formula  space group  system  functional  calculated band-gap energy [eV]  measured
hexagonal Ba4OBr3Cl3  #186  -  r²SCAN+rVV10  5.11  -
tetragonal BaNi2B2C2  #139  -  PBE  0.00  -
rhombohedral InCrS3  #161  -  HSE06  1.63  -
cubic BaCr2O4  #227  -  r²SCAN+U  2.68  -
tetragonal ordered GaP0.5Sb0.5  #122  -  LAK  1.50  -
monoclinic ordered YBr0.5Cl2.5  #6  -  HSE06  4.96  -
orthorhombic K2Ag3Mn3Te6  #44  -  r²SCAN+rVV10  0.00  -
rhombohedral SrBiSnI4  #166  -  HSE06  0.36  -
tetragonal SrGeAs2  #122  -  r²SCAN+rVV10  0.43  -
tetragonal Ba2ZnF6  #139  -  HSE06  7.27  -
monoclinic MoFeAl6  #12  +2.4% biaxial strain in the (100) plane, other dimensions held  LDA  0.00  -
tetragonal lithium strontium germanate  #121  -  PBE  4.08  -
AlBAs2  P-4m2  +2% biaxial strain in the (001) plane, other dimensions held  PBE+D3(BJ)  0.66  -
cubic Lu2CdO4  #227  -  r²SCANh  3.51  -
monoclinic Ba7In2Se6F8  #12  -  GW (G0W0@r²SCAN)  2.79  -
orthorhombic molybdenum monoboride  #63  on the lattice of NbB  revPBE  0.00  unstrained MoB (β, Cmcm): band gap 0 eV (metallic, no gap)
tetragonal ordered Si0.5Ge0.25Sn0.25  #115  -  B3PW91  1.25  -
rhombohedral zinc silicon nitride  #160  -  PBE+D3(BJ)  0.91  -
cubic potassium metatantalate  #221  at 2 GPa  GW (G0W0@PBE)  3.31  KTaO3 (Pm-3m): band gap 3.5 eV (n-type)
orthorhombic BaFe2OSe2  #59  -  HSE06  2.95  -
trigonal SrBeAsH  #156  -  DD-r²SCANH with spin-orbit coupling  2.44  -
monoclinic ZnGa6SiN8  #6  at 3 GPa  PBE0@PBE  3.95  -
Bi2I3Cl3  C2/c  -  LDA  2.37  -
rock-salt stannous selenide  #225  -  HSE06 with spin-orbit coupling  0.20  SnSe (orthorhombic layered (GeS type), Pnma): band gap 0.8 eV (single crystal, 300 K, optical reflectance)
rhombohedral HfSiC2  #160  -2% uniaxial strain along [0001]  rSCAN  1.61  -
Y3MgN  Pm-3m  -  PBEsol  0.00  -
Cs2NaLaBr6  I4/m  -  HSE06  5.64  -
orthorhombic dibismuth triselenide  #62  -  HSE06  1.53  Bi2Se3 (tetradymite, R-3m): band gap 0.27 eV (298 K)
orthorhombic ordered ZrI0.5Cl2.5  #38  -  HSE06  0.96  -
LiAg3Br4  Pm-3m  -  PBE  0.78  -
LiI3  P-62m  no spin  r²SCAN+D4  0.00  -
SrFe2Se4  I422  -  r²SCAN  1.08  -